First-principles data

Formula & Symmetry & expt. & Method & Result \\
\hline
orthorhombic TaFeNiIr & Pmmm & - & r2SCAN meta-GGA & mean Bader basin volume (Ta) 12.4 Å³; mean Bader basin volume (Fe) 11.0 Å³; mean Bader basin volume (Ni) 11.6 Å³; mean Bader basin volume (Ir) 18.3 Å³ \\
tetragonal CdHgC$_{4}$N$_{4}$Se$_{4}$ & I-4 & volume = 21.87 Å³/atom (291 K, diffraction) & DFT (PBEsol) & volume 23.3 Å³/atom \\